Calculated properties

Crystal & Symmetry & Case & Method & Remark & Result & measured \\
\hline
MgCd3S2Se2 & R3m & - & r2SCAN+rVV10 & - & formation enthalpy -0.9 eV/atom & - \\
non-crystalline boron-carbon-nitrogen (26 at.% B, 65 at.% C and 9 at.% N, mass density 2.812 g cm⁻³) & - & - & r2SCAN+rVV10 & a learned potential made the glass & isotropic pressure 7.6 GPa & - \\
ZrNiCuSi$_2$ (zirconium nickel copper silicide) & I$\bar{4}$m2 & - & SOGGA & without LO-TO splitting & highest phonon wavenumber at q = 0 (without LO–TO splitting) 522 1/cm & - \\
intermetallic CaPt$_3$Cu$_2$ & P6/mmm & - & hybrid DFT (HSE06) & - & formation enthalpy -0.6 eV/atom & - \\
O$_4$Ra$_2$Si & Pnma & - & DFT (r2SCAN) & - & formation enthalpy -3.2 eV/atom & - \\
YMgGe & I4/mmm & - & DFT (r2SCAN) & - & G-modulus 55.6 GPa; elastic modulus (E) 132 GPa; Poisson's ratio ν 0.19; density 4.63 g cm⁻³; inverse volume compressibility 70.8 GPa; universal anisotropy 0.33 & - \\
Pd2MnAl & P4/mmm & - & DFT (r2SCAN) & - & volume-normalised absorption cross-section of a small spherical particle in water over 400–700 nm 20 μm²/μm³; volume-normalised absorption cross-section of a small spherical particle in water over 700–1350 nm 5.9 μm²/μm³ & - \\
non-crystalline Hf$_2$Si$_2$N$_2$O$_5$ & - & interstitial potassium atom (K$_{\mathrm{i}}$), site-averaged & DFT (r2SCAN) & the same calculation in HSE06 failed its lab check in oxides; a learned potential made the glass & transition level ε(+1/0) measured from the VBM 2.93 eV & - \\
ScAm2NbO7 & Imma & - & DFT (r2SCAN) & - & hole effective mass along the b axis 1.2 m0; effective mass of holes in the c direction 2.8 m0; a-axis hole mass m$_h$,a 3.6 m0 & - \\
Zr$_3$As (zirconium arsenide) & Cmcm & (131) face & DFT (r2SCAN) & - & work function Φ 3.5 eV & - \\
Hg$_2$ZnTe$_3$ (mercury zinc telluride) & Cc & tellurium-on-mercury antisite defect (Te$_{\mathrm{Hg}}$), under growth conditions most conducive to the defect, on the 4a site at (0, 0.08, 0) & r2SCAN+rVV10 with HSE06 band edges & - & defect formation energy E^f for a mid-gap Fermi level 1.60 eV & - \\
HfN(100)/Ti(10$\bar{1}$0) junction & - & - & r2SCAN+rVV10 & - & work of separation (WoS) 3.54 J m⁻²; shortest film–substrate distance 2.17 angstrom; contact potential difference (CPD) -1.76 eV & - \\
Co$_2$FeSi(100)/NaMgAs(001) junction & - & - & r2SCAN+rVV10 & this method failed a lab check: work of separation & work of separation (WoS) 0.88 J m⁻² & - \\
LiSc2Mg5 & I4/mmm & - & DFT (r2SCAN) & - & average volume of lithium atoms by Bader partitioning 4.1 Å3; average volume of scandium atoms by Bader partitioning 18.9 Å3; average volume of magnesium atoms by Bader partitioning 27.6 Å3 & - \\
LiTlCl2 & Cmcm & - & hybrid DFT (HSE06) & - & calculated band-gap energy 4.1 eV & - \\
KNaRuCl$_6$ (potassium sodium ruthenium chloride) & P$\bar{3}$1c & - & r2SCAN+rVV10 & - & ΔE$_{hull}$ 58 meV atom⁻¹; atomization energy per atom 3.26 eV/atom; density 2.53 g cm⁻³ & - \\
monoclinic O$_2$Zr & P2$_1$/c & magnesium–magnesium defect pair (Mg$_{\mathrm{Zr}}$–Mg$_{\mathrm{Zr}}$) & PBE0 & the host may rearrange around Mg_Zr–Mg_Zr(0); the host may rearrange around Mg_Zr–Mg_Zr(-1) & transition level ε(0/-1) measured from the VBM 2.02 eV & - \\
Ba$_2$CaCr$_2$O$_6$ (barium calcium chromium oxide) & I4/mmm & 300 K & r2SCAN+U & - & lattice component of thermal conductivity (κ$_l$) 6.1 W m⁻¹ K⁻¹; isotopically pure κ$_{ph}$ 6.1 W m⁻¹ K⁻¹; κ$_{ph}$ with boundary scattering for 100 nm grains 4.3 W m⁻¹ K⁻¹; thermal diffusivity of the lattice 2.5 mm²/s; heat capacity at constant volume (C$_v$) 2.43 MJ/(m³ K); heat-capacity-weighted anharmonic linewidth-to-frequency ratio in percent 1.8 & - \\
ScHfFe2 & P4/mmm & - & DFT (r2SCAN) & With all its spins parallel, the crystal lies 10 meV per spin above this order in r2SCAN, which is far less than in the model. So its spins don't follow the model, and none of these values can be relied on & mean Fe spin magnetic moment including the spin polarization it induces 1.2 μB & - \\
SrAl$_2$Cl$_8$ (strontium aluminum chloride) & P2/c & - & r2SCAN+rVV10 & - & F$_{vib}$(50 K) 36 meV atom⁻¹; F$_{vib}$(100 K) 31 meV atom⁻¹; F$_{vib}$(200 K) 10 meV atom⁻¹; F$_{vib}$(298 K) -21 meV atom⁻¹; F$_{vib}$(600 K) -157 meV atom⁻¹; F$_{vib}$(1000 K) -396 meV atom⁻¹ & - \\
HgNO$_3$ & P2$_1$ & - & r2SCAN+rVV10 & - & first-neighbor distance r(N–O) 1.22 angstrom; first-neighbor distance r(Hg–O) 2.21 angstrom & - \\
Ca$_4$Ta$_2$O$_9$ (calcium tantalum oxide) & P$\bar{3}$c1 & - & hybrid DFT (HSE06) & - & calculated smallest valence-to-conduction band separation at the same k-point 6.29 eV & - \\
α-Zn2V2O7 & C2/c & - & DFT (r2SCAN) & - & axial thermal expansivity (1/a)(da/dT) at 300 K 1.0 ppm/°C; axial thermal expansivity (1/b)(db/dT) at 300 K 5.4 ppm/°C; α$_c$(300 K) 1.7 ppm/°C & - \\
CuIrTeO6 & P-31c & - & DFT (r2SCAN) & - & magnitude of the Cu spin magnetic moment with spin-orbit coupling 0.62 μB; magnitude of the Ir spin magnetic moment with spin-orbit coupling 0.44 μB; total spin magnetic moment with spin-orbit coupling 1.80 μB per formula unit & - \\
AlGaSe$_3$TeZn & P1 & - & r2SCAN+rVV10 & - & electron effective mass along a direction 7° from [11$\bar{1}$] 0.22 m0; electron effective mass along a direction 8° from [1$\bar{1}$0] 0.28 m0; electron effective mass along a direction 11° from [111] 0.34 m0 & - \\
BaHf$_2$CuAs$_4$ (barium hafnium copper arsenide) & Cmcm & - & DFT (r2SCAN) & - & imaginary part of the interband dielectric function at 0.5 eV 20; imaginary part of the interband dielectric function at 0.75 eV 14; imaginary part of the interband dielectric function at 1 eV 14; imaginary part of the interband dielectric function at 1.25 eV 11; imaginary part of the interband dielectric function at 1.5 eV 12; imaginary part of the interband dielectric function at 2 eV 16 & - \\
melilite-type Eu$_2$MnO$_7$Si$_2$ & - & - & r2SCAN+U & - & net magnetization 0.8 μB/atom & saturation moment per atom 0.75 μB (powder, M(H) up to 9 T at 1.8 K) \\
intermetallic BaMg$_2$RhGa & P4/mmm & - & DFT (r2SCAN) & - & number of 5p electrons per barium atom in filled states 6.0; occupied Ba 5p band centre relative to E$_F$ -14.17 eV; number of 4d electrons per rhodium atom in filled states 8.8; occupied Rh 4d band centre relative to E$_F$ -2.59 eV; number of 4s electrons per gallium atom in filled states 1.5; occupied Ga 4s band centre relative to E$_F$ -6.07 eV & - \\
TiVFe$_4$Ge$_2$ (titanium vanadium iron germanide) & R$\bar{3}$m & - & DFT (r2SCAN) & - & G-modulus 100 GPa; elastic modulus (E) 246 GPa & - \\
cinnabar-type HgSe & - & selenium self-interstitial (Se$_{\mathrm{i}}$) & r2SCAN+rVV10 with HSE06 band edges & - & transition level ε(+2/+1) measured from the VBM 0.17 eV; transition level ε(+2/+1) measured down from the CBM 1.25 eV; transition level ε(+1/0) measured from the VBM 0.39 eV; transition level ε(+1/0) measured down from the CBM 1.03 eV & - \\
intermetallic Ba$_3$Sn$_2$ & P4$_3$2$_1$2 & electrons & r2SCAN + SOC & The undoped crystal's own electrons and holes change the coefficient by 10 μV/K or more up to 10¹⁹ per cm³ at 600 K and up to 10²⁰ at 900 K, and the second set's often at heavier doping and lower temperature too. Those values hang on the gap, and on giving electrons and holes the same relaxation time. r2SCAN usually makes a gap too narrow. HSE06 gives these bands a gap of 0.71 eV & Seebeck coefficient (1e+18 cm⁻³ doping, 600 K) -306 uV/K; Seebeck coefficient (1e+19 cm⁻³ doping, 600 K) -468 uV/K; Seebeck coefficient (1e+20 cm⁻³ doping, 600 K) -291 uV/K; Seebeck coefficient (1e+21 cm⁻³ doping, 600 K) -110 uV/K & - \\
Y2Be2GeO7 & P-421m & at 600 K & DFT (r2SCAN) & - & a-axis lattice thermal conductivity 2.9 W m⁻¹ K⁻¹; κ$_{ph}$ ∥ b 2.9 W m⁻¹ K⁻¹; lattice thermal conductivity along [001] 3.0 W m⁻¹ K⁻¹ & - \\